BaV2TeO8 (P21/c) by DFT-r2SCAN → cell volume per atom 15.1 Å³/atom; vs observed: volume 15.06 Å³/atom (293 K, diffraction)
NbPtS$_6$Sn (P3m1), Ta$_{\mathrm{Pt}}$, site fraction 1/4 by DFT-r2SCAN → density of states within about 0.4 eV of the Fermi energy 0.336 states/eV per atom
AsRhSr (P6$_3$/mmc) by DFT (LDA) → cell volume per atom 21.9 Å³/atom
K$_2$NpSe$_6$Y$_2$ (C2/m) by r²SCAN+rVV10 → per-atom electron population of the occupied K(3p) states 6.0, potassium 3p band centre (filled states only, valence band top at zero) -13.08 eV, per-atom electron population of the occupied Y(4d) states 1.7, per-atom electron population of the occupied Np(6d) states 2.3, per-atom electron population of the occupied Np(5f) states 3.9, neptunium 5f band centre (filled states only, valence band top at zero) -0.47 eV
CoNi$_2$ (P2$_1$/m) by r²SCAN with spin–orbit coupling → magnetic anisotropy energy density 0.39 MJ/m³, magnetic anisotropy ΔE 0.026 meV per magnetic atom, anisotropy field 0.81 T, magnetic hardness parameter √(K/(μ₀M_s²)) 0.58, theoretical maximum energy product 291 kJ/m³, spin contribution to the magnetization 1.21 T
Fe$_{11}$VY (Imm2) by DFT-r2SCAN → cell volume per atom 13.3 Å³/atom
LaHBr2 (P63/mmc), at 300 K by r²SCAN+rVV10 → cubic-to-harmonic force ratio in percent at classical thermal displacements 21, four-phonon percentage of the total scattering rate of heat-carrying phonons 10, coherences' conductivity κ$_C$ as a percentage of total lattice thermal conductivity 1
SnS(100) (Pnma)/MgB$_7$(001) (Imma) stack by r²SCAN+rVV10 with HSE06 band edges → valence band step from MgB$_7$ to SnS 0.73 eV
CoF$_6$Ga (R-3), uniaxial strain ε = -0.75% along [0001] by DFT-HSE06 → maximum atom-resolved spin moment 3.343 μ_B
BrCl$_2$I$_3$Sc$_2$ (P1) by PET-OMat-S+D3(BJ) (machine-learned potential) → cell volume per atom 33.5 Å³/atom
AlGa$_2$Ir$_2$NiTi$_3$ (Amm2) by DFT-r2SCAN → elastic stiffness constant C$_{44}$ 87.4 GPa, elastic stiffness constant C$_{55}$ 106 GPa, elastic stiffness constant C$_{66}$ 106 GPa
YZrF7 (P21) by DFT-r2SCAN → dominant Raman mode frequency 636 1/cm, percent area of the most intense Raman band 24, Raman scattering efficiency S of the strongest mode 12 ×10⁻⁹ per cm per sr, combined scattering efficiency of all Raman-active modes 48 ×10⁻⁹ per cm per sr, mean ε$_∞$ 2.22
La2CoMnO6 (C2/m) by r²SCAN+U → mean La Bader volume 17.3 Å³, mean Co Bader volume 8.2 Å³, mean Mn Bader volume 6.5 Å³, mean O Bader volume 11.4 Å³
Bi$_2$MgO$_6$Sn (R3), mobile holes (h⁺) by HSE06 with spin–orbit coupling → Seebeck coefficient (1e+18 cm⁻³ doping, 600 K) 800 uV/K, Seebeck coefficient (1e+19 cm⁻³ doping, 600 K) 601 uV/K, Seebeck coefficient (1e+20 cm⁻³ doping, 600 K) 403 uV/K, Seebeck coefficient (1e+21 cm⁻³ doping, 600 K) 210 uV/K
CsRb2InP2 (Ibam) by r²SCAN+rVV10 → formation enthalpy -0.50 eV atom⁻¹
Al$_2$La$_2$Pd$_3$ (Cmcm) by DFT-r2SCAN → spectral position of the reflectivity minimum 480 nm, reflectivity at the dip 46 %
AcCoO$_6$Rh (P312) by r²SCAN+U → energy above hull (E$_{hull}$) 73 meV per atom, ρ 6.80 g/cm^3, formation energy per atom including spin-orbit coupling -1.719 eV atom⁻¹
Fe$_5$MnPt$_6$ (Cmmm) by DFT-r2SCAN → largest sphere-integrated spin magnetic moment 3.96 μ_B
AmLaLiO$_6$Sb (P-1) by DFT-r2SCAN → first-neighbor distance r(Sb–O) 1.98 angstrom, first-neighbor distance r(Li–O) 2.10 angstrom, first-neighbor distance r(Am–O) 2.34 angstrom, first-neighbor distance r(La–O) 2.40 angstrom
As$_4$MnNi$_3$Y$_2$ (P-4m2) by DFT-r2SCAN → ρ × λ (worst axis) 52.0 ×10⁻¹⁶ Ω m²
amorphous germanium-arsenic-selenium (36 at.% Ge, 20 at.% As and 44 at.% Se) by r²SCAN+rVV10 (remark: a learned potential made the glass) → electronic contribution to the dielectric constant 10.6, static dielectric constant (electronic + ionic) 16.6
In$_4$ScY$_3$, thin film exposing the (110) face, thickness ~10 Å, Ga replacing the outermost In atoms by DFT (LDA) → calculated electronic band gap 0.00 eV
Ag$_2$CdS$_2$Se$_2$Sn (C2) by r²SCAN+rVV10 and r²SCAN → Froehlich coupling parameter of the electron polaron 0.242, conduction-band polaron binding energy 6.1 meV, electron polaron mass 0.087 m0, Fröhlich polaron coupling constant for holes 0.663, binding energy E$_{pol}$ of a hole polaron 17 meV, mean LO phonon frequency ω$_{LO}$ 25 meV
chalcopyrite silver selenogallate by r²SCAN+rVV10 → conduction-band density-of-states effective mass 0.10 m0, electron effective density of states (Nc) at room temperature 8.2e+17 per cm³, ΔE to next CB 1.76 eV, hole effective mass m$_p$* 0.55 m0, density-of-states mass m$_d$* for holes 0.64 m0, N$_v$ at room temperature 1.3e+19 per cm³
Ta$_3$AlC$_2$(0001) (P6$_3$/mmc) contact to MnS(100) (Fm-3m) by r²SCAN+rVV10 with HSE06 band edges (remark: this method failed a lab check: a barrier's change between two metals on one substrate) → E$_c$ − E$_F$ at the interface 0.81 eV, E$_F$ − E$_v$ at the interface 2.01 eV
As$_4$GaIn$_3$ (R-3m) by DFT-PBEsol → density of states within about 0.2 eV of the Fermi energy 0.501 states/eV per atom
Fr$_2$Ge$_2$O$_7$Pb$_2$ (P-3m1) by DFT-r2SCAN → first-neighbor distance r(Ge–O) 1.75 angstrom, first-neighbor distance r(Pb–O) 2.21 angstrom, first-neighbor distance r(Fr–O) 3.23 angstrom
Pt3SnBi2 (Cmcm) by DFT-r2SCAN → real part of the dielectric constant at a wavelength of 633 nm -16, imaginary relative permittivity (2nk) at 633 nm 19
MnPb2 (I4/mcm) by DFT-r2SCAN → lowest zone-center optical phonon frequency (negative if imaginary) 46.55 1/cm
Mn2TaTe3 (P21/m) by r²SCAN+rVV10 → layer thickness d (between outermost atomic centres) 4.03 angstrom, stacking period per layer in the parent crystal 6.90 angstrom, closest atomic contact between neighboring layers 3.86 angstrom
Al$_3$Au$_5$ (Cm) by DFT-r2SCAN → Bader partial charge averaged over Au sites -1.16 e, Bader partial charge averaged over Al sites 1.94 e
Ca$_2$Sb$_2$Zn (Ibam), at 600 kelvin by r²SCAN+rVV10 → phononic part of the thermal conductivity 1.0 W/mK, isotopically pure κ$_{ph}$ 1.0 W/mK, κ$_L$ at 100 nm grain size 0.78 W/mK, thermal diffusivity of the lattice 0.71 mm²/s, isochoric heat capacity per unit volume 1.47 MJ/(m³ K), heat-capacity-weighted anharmonic linewidth (% of frequency) 5.0